First-principles data

According to PBEsol, harmonic, In2ScSn4Th in P4/mmm (element: Sc) has a ratio of the lowest phonon gap's upper edge to its lower (1 if there is no gap) by PBEsol of 1, a zero-point energy by PBEsol of 18.1 meV per atom, a vibrational entropy at 298 K by PBEsol of 368.0 J/(mol K), a harmonic heat capacity at 298 K by PBEsol of 195.2 J/(mol K), a mean frequency of Sc's vibrations by PBEsol of 119 cm⁻¹ and a root-mean-square displacement of Sc along one axis at 298 K by PBEsol of 0.144 Å.
As measured, Ca (Fm-3m) at ambient pressure has a standard entropy of 41.6 J/(mol K) (298.15 K). At the DFT (PBEsol) level, fcc Ca in Fm-3m (at 3 GPa) shows an entropy at 298.15 K of 39.03 J/(mol K).
According to a learned potential, harmonic, at constant volume, on a structure that the potential relaxed and DFT didn't, Ca2MoO6Pb in R3 has a harmonic heat capacity at 298 K by a learned potential of 198 J/(mol K).
At the a learned potential, harmonic, on a structure that the potential relaxed and DFT didn't level, Ca3Ge5MgO14 in P321 shows a ratio of the lowest phonon gap's upper edge to its lower (1 if there is no gap) by a learned potential of 1.06, a zero-point energy by a learned potential of 74.5 meV per atom and a vibrational entropy at 298 K by a learned potential of 421 J/(mol K).
When PtS (P42/mmc) at ambient pressure is measured, the heat capacity is 43.4 J/(mol K) (298.15 K). According to PET-OMAD-S (machine-learned potential), PtS in P42/mmc (at p = 10 GPa) has a lowest optical phonon at the zone centre (negative if imaginary) of 108.6 cm⁻¹, a mean linear thermal expansion coefficient at 300 K of 1.802 10⁻⁶/K, a thermal expansion coefficient across the c axis at 300 K of 4.120 10⁻⁶/K, a thermal expansion coefficient along the c axis at 300 K of -2.834 10⁻⁶/K, a mean Grüneisen parameter at 300 K of 0.427 and a heat capacity at constant pressure at 300 K of 42.50 J/(mol K).
According to DFT (PBEsol), CrMo in Pm-3m has a mean linear thermal expansion coefficient at 300 K of 5.741 10⁻⁶/K, a mean Grüneisen parameter at 300 K of 1.662, a heat capacity at constant pressure at 300 K of 46.60 J/(mol K) and an entropy at 298.15 K of 51.76 J/(mol K).
Experiment gives HfO4Si (I41/amd) at ambient pressure a linear thermal expansion coefficient of 3.6 10⁻⁶/K (298 to 1573 K, XRD). At the DFT (PBEsol) level, zircon-type HfO4Si (at p = 6 GPa) shows a lowest optical phonon at the zone centre (negative if imaginary) of 111.0 cm⁻¹, a mean linear thermal expansion coefficient at 300 K of 2.014 10⁻⁶/K, a mean Grüneisen parameter at 300 K of 0.593, a heat capacity at constant pressure at 300 K of 99.72 J/(mol K) and an entropy at 298.15 K of 89.94 J/(mol K).
As measured, Br2Pb (Pnma) has a volume of 30.32 Å³/atom (diffraction). As measured, Br2Pb (orthorhombic, Pnma) has a standard entropy of 161.5 J/(mol K) (298 K). According to PET-OMAD, anharmonic (SCPH), at 300 K (on a structure that the potential relaxed and DFT didn't), Br2Pb in Fm-3m (temperature: 300) has a volume at 300 K by SCPH in a learned potential of 33.04 Å³ per atom and a vibrational entropy at 300 K by SCPH in a learned potential of 160.2 J/(mol K).
According to r2SCAN+rVV10, harmonic, at constant volume, IrLiS2 in P-3m1 (element: Li) has a harmonic heat capacity at 298 K by r2SCAN of 87.2 J/(mol K).
At the PET-OMAD-S (machine-learned potential) level, P2Rh2Sr in I4/mmm shows a lowest optical phonon at the zone centre (negative if imaginary) of 93.44 cm⁻¹, a mean linear thermal expansion coefficient at 300 K of 12.16 10⁻⁶/K, a mean Grüneisen parameter at 300 K of 1.270, a heat capacity at constant pressure at 300 K of 115.90 J/(mol K) and an entropy at 298.15 K of 160.60 J/(mol K).
According to PBEsol, harmonic, at constant volume, AuF6K in R-3 (element: K) has a harmonic heat capacity at 298 K by PBEsol of 167.2 J/(mol K).
When SZn (F-43m) is measured, the linear thermal expansion coefficient is 6.3 10⁻⁶/K (273 K, multispectral grade), the Grüneisen parameter is -0.14 (zincblende, low-temperature limit, from thermal expansion), the heat capacity is 47.2 J/(mol K) (cubic, single crystal, 298 K) and the standard entropy is 58 J/(mol K) (zinc blende, 298 K). According to DFT (PBEsol), zincblende SZn in F-43m has a mean linear thermal expansion coefficient at 300 K of 6.714 10⁻⁶/K, a mean Grüneisen parameter at 300 K of 0.825, a heat capacity at constant pressure at 300 K of 45.18 J/(mol K) and an entropy at 298.15 K of 58.56 J/(mol K).
At the DFT (PBEsol) level, delafossite CuInO2 in R-3m shows an entropy at 298.15 K of 97.04 J/(mol K).
At the a learned potential, harmonic, on a structure that the potential relaxed and DFT didn't level, HfTa2SnH2 in P42/mmc (element: H) shows a ratio of the lowest phonon gap's upper edge to its lower (1 if there is no gap) by a learned potential of 4.46, a zero-point energy by a learned potential of 97.9 meV per atom, a vibrational entropy at 298 K by a learned potential of 157.2 J/(mol K), a mean frequency of H's vibrations by a learned potential of 1321 cm⁻¹ and a root-mean-square displacement of H along one axis at 298 K by a learned potential of 0.124 Å.
According to DFT (PBEsol), Al3NAs2 in I-4m2 has a lowest optical phonon at the zone centre (negative if imaginary) of 78.60 cm⁻¹, a mean linear thermal expansion coefficient at 300 K of 4.782 10⁻⁶/K, a mean Grüneisen parameter at 300 K of 0.679, a heat capacity at constant pressure at 300 K of 125.76 J/(mol K) and an entropy at 298.15 K of 139.56 J/(mol K).
When CaO3Ti (orthorhombic perovskite, Pnma) is measured, the linear thermal expansion coefficient is 11 10⁻⁶/K (293 K, average over directions) and the Grüneisen parameter is 1.7 (293 K). When CaO3Ti (perovskite, Pnma) is measured, the heat capacity is 98.08 J/(mol K) (298 K) and the standard entropy is 93.63 J/(mol K) (298 K). According to DFT (PBEsol), CaO3Ti in R-3 has a lowest optical phonon at the zone centre (negative if imaginary) of 187.3 cm⁻¹, a mean linear thermal expansion coefficient at 300 K of 7.049 10⁻⁶/K, a mean Grüneisen parameter at 300 K of 1.144, a heat capacity at constant pressure at 300 K of 96.70 J/(mol K) and an entropy at 298.15 K of 89.55 J/(mol K).
Experiment gives PbSe (Fm-3m) a linear thermal expansion coefficient of 19.4 10⁻⁶/K (298 K), a Grüneisen parameter of 1.65 (NaCl type), a heat capacity of 50.3 J/(mol K) (NaCl type, 300 K) and a standard entropy of 102.5 J/(mol K) (clausthalite, 298.15 K). At the PET-OMAD-S (machine-learned potential) level, rock-salt PbSe in Fm-3m shows a mean linear thermal expansion coefficient at 300 K of 21.99 10⁻⁶/K, a mean Grüneisen parameter at 300 K of 2.192, a heat capacity at constant pressure at 300 K of 51.36 J/(mol K) and an entropy at 298.15 K of 105.34 J/(mol K).
Experiment gives TiC (Fm-3m) a Sommerfeld coefficient of 0.51 mJ/(mol K²) (B1 (NaCl type)). According to PBEsol with the coupling to phonons, rock-salt TiC in Fm-3m has a Sommerfeld coefficient γ of 0.82 mJ/(mol K²).
At the DFT (PBEsol) level, Zn2SeTe in R3m shows a lowest optical phonon at the zone centre (negative if imaginary) of 45.26 cm⁻¹, a mean linear thermal expansion coefficient at 300 K of 8.371 10⁻⁶/K, a thermal expansion coefficient across the c axis at 300 K of 9.038 10⁻⁶/K, a thermal expansion coefficient along the c axis at 300 K of 7.037 10⁻⁶/K, a mean Grüneisen parameter at 300 K of 0.897 and a heat capacity at constant pressure at 300 K of 96.16 J/(mol K).
At the PET-OMAD-S (machine-learned potential) level, GeLi2Zn in F-43m shows a lowest optical phonon at the zone centre (negative if imaginary) of 164.8 cm⁻¹, a mean linear thermal expansion coefficient at 300 K of 27.03 10⁻⁶/K, a mean Grüneisen parameter at 300 K of 1.575, a heat capacity at constant pressure at 300 K of 92.64 J/(mol K) and an entropy at 298.15 K of 114.40 J/(mol K).
At the PBEsol, harmonic, at constant volume level, AlGe2LiRh4 in R-3m shows a harmonic heat capacity at 298 K by PBEsol of 180.0 J/(mol K).
According to PBEsol, quasi-harmonic to first order, at constant pressure, CaN4Ti3 in R-3m has a heat capacity at constant pressure at 300 K by PBEsol of 154.4 J/(mol K).
At the DFT (PBEsol) level, layered LiRhO2 in R-3m shows a lowest optical phonon at the zone centre (negative if imaginary) of 148.9 cm⁻¹, a mean linear thermal expansion coefficient at 300 K of 15.78 10⁻⁶/K, a thermal expansion coefficient across the c axis at 300 K of 10.37 10⁻⁶/K, a thermal expansion coefficient along the c axis at 300 K of 26.62 10⁻⁶/K, a mean Grüneisen parameter at 300 K of 1.723 and a heat capacity at constant pressure at 300 K of 79.28 J/(mol K).
According to PET-OMAD, quasi-harmonic to first order, at constant pressure (on a structure that the potential relaxed and DFT didn't), Au4Tl3 in R-3m has a heat capacity at constant pressure at 300 K by a learned potential of 181.3 J/(mol K).
As measured, Al3Sc (Pm-3m) has a linear thermal expansion coefficient of 16 10⁻⁶/K (polycrystal, 298 to 1173 K, push-rod dilatometry). At the PET-OMAD-S (machine-learned potential) level, L12 Al3Sc shows a mean linear thermal expansion coefficient at 300 K of 14.91 10⁻⁶/K, a mean Grüneisen parameter at 300 K of 1.685, a heat capacity at constant pressure at 300 K of 91.28 J/(mol K) and an entropy at 298.15 K of 95.64 J/(mol K).
According to PET-OMAD-S (machine-learned potential), B2 AgSc has a mean linear thermal expansion coefficient at 300 K of 15.50 10⁻⁶/K, a mean Grüneisen parameter at 300 K of 1.925, a heat capacity at constant pressure at 300 K of 49.32 J/(mol K) and an entropy at 298.15 K of 80.18 J/(mol K).
According to a learned potential, quasi-harmonic to first order, at constant pressure, on a structure that the potential relaxed and DFT didn't, BKMgS3 in P213 has a heat capacity at constant pressure at 300 K by a learned potential of 128.4 J/(mol K).
Measurements on CaS (Fm-3m) find a linear thermal expansion coefficient of 13.4 10⁻⁶/K (295 to 723.15 K, high-temperature X-ray powder diffraction), a heat capacity of 47.4 J/(mol K) (single crystal, 298 K) and a standard entropy of 13.5 cal/(mol K) (crystalline solid, 298.15 K, low-temperature calorimetry). At the DFT (PBE) level, rock-salt CaS in Fm-3m shows a mean linear thermal expansion coefficient at 300 K of 14.29 10⁻⁶/K, a mean Grüneisen parameter at 300 K of 1.495, a heat capacity at constant pressure at 300 K of 47.14 J/(mol K) and an entropy at 298.15 K of 57.46 J/(mol K).
In the lab, Al3Zr (tetragonal, I4/mmm) shows a linear thermal expansion coefficient of 12.1 10⁻⁶/K. According to PET-OMAD-S (machine-learned potential), cubic Al3Zr has a lowest optical phonon at the zone centre (negative if imaginary) of 205.1 cm⁻¹, a mean linear thermal expansion coefficient at 300 K of 14.43 10⁻⁶/K, a mean Grüneisen parameter at 300 K of 1.865, a heat capacity at constant pressure at 300 K of 92.24 J/(mol K) and an entropy at 298.15 K of 104.00 J/(mol K).
At the PBEsol, quasi-harmonic to first order, at constant pressure level, LaWO3N in Ima2 shows a heat capacity at constant pressure at 300 K by PBEsol of 115.8 J/(mol K).
According to r2SCAN, harmonic, BeNiF6 in R-3 has a ratio of the lowest phonon gap's upper edge to its lower (1 if there is no gap) by r2SCAN of 1, a zero-point energy by r2SCAN of 67.0 meV per atom and a vibrational entropy at 298 K by r2SCAN of 138.4 J/(mol K).
At the DFT (PBEsol) level, LiPdGa2 in Fm-3m shows a lowest optical phonon at the zone centre (negative if imaginary) of 147.9 cm⁻¹, a mean linear thermal expansion coefficient at 300 K of 18.66 10⁻⁶/K, a mean Grüneisen parameter at 300 K of 2.036, a heat capacity at constant pressure at 300 K of 95.56 J/(mol K) and an entropy at 298.15 K of 134.36 J/(mol K).